{"formula": "ZrBi₂F₁₁", "sg": "#72", "xc": "r2SCAN meta-GGA", "plasma frequency [eV]": 1.50, "RMS Fermi velocity [×10⁵ m/s]": 2.41, "ρ_0λ product [×10⁻¹⁶ Ω m²]": 56.0, "minimum unscreened plasma frequency [eV]": 0.31, "maximum plasma energy ħω_p [eV]": 1.87, "resistivity × MFP along the best axis [×10⁻¹⁶ Ω m²]": 34.7}
{"formula": "MgZn3O4", "sg": "P21/m", "xc": "HSE06 hybrid DFT", "calculated maximum gap around the Fermi energy [eV]": 3.416, "calculated highest occupied to lowest unoccupied eigenvalue gap [eV]": 3.416, "experimental value": "MgZn3O4 (alloy, P63mc): band gap 3.83 eV (film, optical absorption)"}
{"formula": "YSi2", "sg": "P6/mmm", "case": "dilute B solute on Si's site", "xc": "r2SCAN meta-GGA", "remark": "with a chemical potential of 0.0 eV for the replaced atom", "solution energy referenced to the solute's elemental chemical potential [eV]": 0.13}
{"formula": "IrPdSr₂O₆", "sg": "#12", "case": "at 600 K", "xc": "r2SCAN meta-GGA", "phonon frequency at 50% of cumulative κ_lat (grain size 100 nm) [1/cm]": 63, "phonon frequency at 90% of cumulative κ_lat (grain size 100 nm) [1/cm]": 190}
{"formula": "Hg₂Cd₂SSe₃", "sg": "#156", "xc": "HSE06 hybrid DFT", "calculated smallest direct gap [eV]": 0.575}
{"formula": "Sc2W2Si2C", "sg": "C2/m", "xc": "r2SCAN meta-GGA", "real part ε_1 of the complex permittivity for 633 nm light": 7.5, "ε″(633 nm)": 19}
{"formula": "Al₅Rh₄Nb", "sg": "#123", "xc": "r2SCAN meta-GGA", "real part ε_1 of the complex permittivity for 633 nm light": -2.4, "ε″(633 nm)": 18}
{"formula": "Ir₃Ni₂Co₄", "sg": "#12", "xc": "r2SCAN meta-GGA", "mean atoms-in-molecules (AIM) basin volume for Co [Å³]": 10.2, "mean atoms-in-molecules (AIM) basin volume for Ni [Å³]": 10.4, "mean atoms-in-molecules (AIM) basin volume for Ir [Å³]": 15.7}